First-principles data

formula & space group & experimental value & functional & atomic volume [Å³ per atom] \\
\hline
trigonal NaNiPO4·3H2O & P3, #143 & - & r2SCAN+U+rVV10 & 8.2 \\
rock-salt boron arsenide & - & BAs (F-43m): volume = 13.63 Å³/atom (diffraction) & GFN1-xTB (tight binding) & 11.5 \\
orthorhombic Ca-Th-Nb-Sn compound CaTh2NbSn5 & Cmcm, #63 & - & r²SCAN & 26.8 \\
trigonal cesium manganese titanium bromide CsMnTiBr6 & P3m1, #156 & - & r2SCAN+U+rVV10 & 34.7 \\
trigonal gallium indium nitride Ga2InN3 & P3m1, #156 & - & MACE-MPA-0 (machine-learned potential) & 13.0 \\
cubic potassium auride oxide & Pm-3m, #221 & volume = 28.78 Å³/atom (diffraction) & PET-OMat-S (machine-learned potential) & 30.1 \\
rhombohedral Tb-Ir-Cu compound Tb2Ir3Cu & R-3m, #166 & - & r²SCAN & 17.4 \\
orthorhombic titanium tantalum beryllium boride TiTa3BeB & Aem2, #39 & - & r²SCAN & 13.9 \\